Calculations on an isolated sheet of WAsBr in P63mc (3-layer slab) with rev-vdW-DF2 yield a cleaving energy of 0.7 J/m2.
With PBEsol, quasi-harmonic to first order, we obtain for NdS in Fm-3m a DFT-PBEsol average linear TEC in the range 300–1000 K of 10.9 10⁻⁶/K, an average linear thermal expansion coefficient at room temperature (PBEsol) of 10.2 10⁻⁶/K, a PBEsol Grüneisen parameter γ at room temperature of 1.72 and a thermal pressure coefficient αK_T at room temperature (PBEsol) of 2.91 MPa/K. Experimentally, it has a linear thermal expansion coefficient of 14.3 10⁻⁶/K (X-ray).
With r²SCAN+rVV10, we obtain for Tl2BaTe2 in P-3m1 a calculated density of 6.64 g/cm3 and an energy of cohesion of 3.39 eV atom⁻¹.
With G0W0 from r²SCAN (with r²SCAN's spin-orbit coupling added), we obtain for wurtzite MgTe in P63mc a calculated direct bandgap E_g,dir (G0W0 with SOC) of 3.82 eV and a calculated minimum direct gap minus fundamental gap from G0W0 with spin-orbit coupling of 0.00 eV.
Calculations on Lu2Co3Al in R-3m with r2SCAN yield a heat of formation of -0.3 eV atom⁻¹.
Calculations on AgCuRu in P3m1 with PBEsol yield a second-order elastic constant C13 of 113.2 GPa, a second-order elastic constant C33 of 292.4 GPa, a second-order elastic constant C44 of 57.44 GPa, a ħω_p (directional average) of 6.290 eV, a ħω_p,ab of 6.858 eV and a Drude plasma energy ħω_p along the c axis of 4.964 eV.
Calculations on cubic BaF2 with BLYP+D3 yield a volume per atom of 20 Å^3/atom. As measured, it has a volume of 19.86 Å³/atom (diffraction).
Calculations on Pd5HgP in P4/mmm with r2SCAN yield a net magnetic moment μ of 0.0 μB/atom.
Calculations on Sc3Ta5V16 in P-43m (nonmagnetic calculation) with r2SCAN yield a volume per atom of 16 Å^3/atom.
Calculations on Sc2Rh4PbBi in P4/mmm with isotropic Eliashberg theory in PBEsol yield a superconducting T_c within the isotropic approximation to Eliashberg theory of 0.0 K.
Calculations on Sc2SiH2 in P-3m1 with r2SCAN yield a heat of formation of -0.6 eV atom⁻¹.
Calculations on K3As7 in P63 with r²SCAN+rVV10 yield a heat of formation of -0.4 eV atom⁻¹.
With r²SCAN+rVV10, we obtain for K3RhH4F10 in P-1 a calculated density of 2.94 g/cm3, a signed distance to the hull of all other phases (positive above) of 19 meV atom⁻¹ and an energy of cohesion of 3.73 eV atom⁻¹.
With PBE, we obtain for C14 MgCo2 in P63/mmc a calculated density of 5.93 g/cm3, a signed distance to the hull of all other phases (positive above) of -15 meV atom⁻¹, an energy of cohesion of 3.87 eV atom⁻¹ and an electronic density of states at the Fermi level N(E_F) of 1.14 per eV per atom.
With PBE, we obtain for zincblende HgTe a volume per atom of 37 Å^3/atom. In experiments on it, the volume is 33.85 Å³/atom (diffraction).
With PBEsol, we obtain for SrGaSiH in P3m1 (ε_biax = +2.4% in the (0001) plane) (remark: doubtful) a mean nearest-neighbour (NN) spacing of 2.121 Å, a minimum first-shell coordination distance d_min of H of 1.750 Å and a first-shell H bond distance (max.) of 1.750 Å.